Computed values

## monoclinic C10H12MnN2O8S2 in P21/c
r2SCAN+rVV10 shifted to the HSE06 gap results
lowest photon energy with direct absorption coefficient α_dir ≥ 1 μm⁻¹: 3.93 eV
calculated absorption edge offset above E_g: 0.12 eV
lowest photon energy with direct absorption coefficient α_dir ≥ 10 μm⁻¹: 5.76 eV
coefficient of direct absorption for 589 nm light: 0.00 per μm
ideal solar cell efficiency η (thickness L = 0.5 μm, direct absorption): 0.1 %

## hexagonal AlTa3C2 in P63/mmc
r2SCAN+SOC results
remark: The undoped crystal's own electrons and holes change the coefficient by 10 μV/K or more up to 10²⁰ per cm³ at 300 K, up to 10²¹ at 600 K and up to 10²¹ at 900 K, and the second set's often at heavier doping and lower temperature too. Those values, of which some even have their sign reversed, hang on the overlap, and on giving electrons and holes the same relaxation time. r2SCAN can close a real gap. HSE06 gives these bands no gap
intrinsic conductivity per unit relaxation time (σ/τ) at T = 300 K: 33 ×10¹⁸ per Ω m s
intrinsic conductivity per unit relaxation time (σ/τ) at T = 600 K: 42 ×10¹⁸ per Ω m s
intrinsic conductivity per unit relaxation time (σ/τ) at T = 900 K: 54 ×10¹⁸ per Ω m s

## KCuS in Cmcm
MACE-MPA-0 (machine-learned potential) results
softest optical mode frequency at q = 0 (negative if unstable): 55.91 cm^-1

## monoclinic MoAgTlO4 in P21/m
r2SCAN shifted to the HSE06 gap results
n (E ∥ b, λ = 589 nm): 2.09
RI at 589 nm (3° from the c axis): 2.12
refractive index at 589 nm for light polarized almost perpendicular to the bc plane: 2.21

## tetragonal BeCa2Si2O7 in P-421m
DFT (r2SCAN) results
shear modulus G: 67 GPa
Young's modulus: 168 GPa

## Bi2Te3 in P21/m
r2SCAN+rVV10 results
volume: 37 A^3/atom
experiment: Bi2Te3 (R-3m): volume 33.87 Å³/atom (diffraction)

## Mg3RhGa in Cmcm
DFT (r2SCAN) results
spectral width of the hyperbolic regime: 0.00 eV
mean ε2 over 800–2500 nm (interband only, no Drude term): 34

## orthorhombic Co2Mn2GeSi in Pmc21
DFT (r2SCAN) results
Mn 3d orbital occupancy per atom: 5.7
mean energy of the filled manganese 3d states measured from the Fermi level: -2.95 eV
Co 3d orbital occupancy per atom: 8.0
mean energy of the filled cobalt 3d states measured from the Fermi level: -2.17 eV
Ge 4s orbital occupancy per atom: 1.5
mean energy of the filled germanium 4s states measured from the Fermi level: -9.94 eV

## (001)-oriented monoclinic Cu2Au5 surface in C2/c, thickness t = 7.3 Å
DFT (PBEsol) results
remark: doubtful: the cells may differ in a second way, such as a distortion that only some of them made, so their differences needn't come from the stated change
work function Φ: 5.0 eV

## Ni4Rh3Ir4 in Immm
DFT (r2SCAN) results
NN Rh–Ir separation: 2.58 angstrom
NN Ni–Ir separation: 2.60 angstrom

## Fm-3m vanadium nitride (100) on top of R-3m RbHoS2(10-14), fit 2
r2SCAN+rVV10 with HSE06 band edges results
remark: this method failed a lab check: a barrier's change between two metals on one substrate; 4f levels left out
electron barrier height: 0.987 eV
hole barrier height: 2.17 eV

## hexagonal iron(III) arsenate (FeAsO4) in P6422
r2SCAN+U results
net spin moment: 0.0 μB per atom